trigonal PbInPuCl6 [#163]; r2SCAN+rVV10; net spin moment 0.6 μB/atom
triclinic Mg2ScMoO6 [#1]; r2SCAN+U; net spin moment 0.0 μB/atom
W2Ru2GeSi7 [P4mm]; GGA-PBEsol; net spin moment 0.0 μB/atom
orthorhombic Hf3GaO [#63]; GGA-PBEsol; net spin moment 0.0 μB/atom
rhombohedral ZrNb2Fe4Co [#160]; r²SCAN; net spin moment 1.2 μB/atom
monoclinic CoNiSi2 [#11], superlattice with 2/2 periodicity; GGA-PBEsol; net spin moment 0.1 μB/atom
tetragonal PrBi2O4Br [#123]; r2SCAN+rVV10 (remark: 4f moments left out); net spin moment 0.0 μB/atom
tetragonal Ba3Mg4Ru2 [#140]; r2SCAN+rVV10; net spin moment 0.0 μB/atom
NbVO5 [Cc]; r²SCAN; net spin moment 0.0 μB/atom
monoclinic BaCuInF7 [#15]; r2SCAN+U; net spin moment 0.1 μB/atom
hexagonal CaGa2P2 [#194]; r2SCAN+rVV10; net spin moment 0.0 μB/atom
rhombohedral BiCrO3 [#161]; r2SCAN+U; net spin moment 0.0 μB/atom; vs lab value: BiCrO3 (C2/c): saturation moment per atom = 0.01 μB (in a saturating field, approximate weak net moment of antiferromagnet, below 120 K)
LiCuVO4 [Imma]; BLYP (remark: it relaxed far from the starting structure; in its own antiferromagnetic order); net spin moment 0.0 μB/atom; vs lab value: saturation moment per atom = 0.1643 μB (single crystal, in a saturating field, along c, 1.3 K, pulsed-field magnetisation)
orthorhombic MnVF4 [#65]; r2SCAN+U; net spin moment 0.3 μB/atom
Co4AgIr [P4/mmm]; SCAN; net spin moment 1.3 μB/atom
V2GeAs3 [C2/m]; r²SCAN (remark: the magnetic order is undecided); net spin moment 0.0 μB/atom
orthorhombic MnAlIn [#74]; r²SCAN (remark: not the ground state); net spin moment 1.0 μB/atom
monoclinic LaZrFe2Ge2C [#8]; r²SCAN; net spin moment 0.0 μB/atom
tetragonal Zr2TaTc4C3 [#139]; r²SCAN (remark: the magnetic order is undecided); net spin moment 0.0 μB/atom
orthorhombic Nb2MnIr3 [#65], FM configuration; DFT-LDA; net spin moment 0.1 μB/atom
VFe3Si4 [R3]; r²SCAN; net spin moment 0.0 μB/atom
rhombohedral LaPrCu2O6 [#148], superlattice with 2/2 periodicity; GGA-PBEsol; net spin moment 0.2 μB/atom
triclinic Ba2MgMo4(P2O7)4 [#1]; r2SCAN+U; net spin moment 0.1 μB/atom
monoclinic SrZrGe2O7 [#5]; HSE; net spin moment 0.0 μB/atom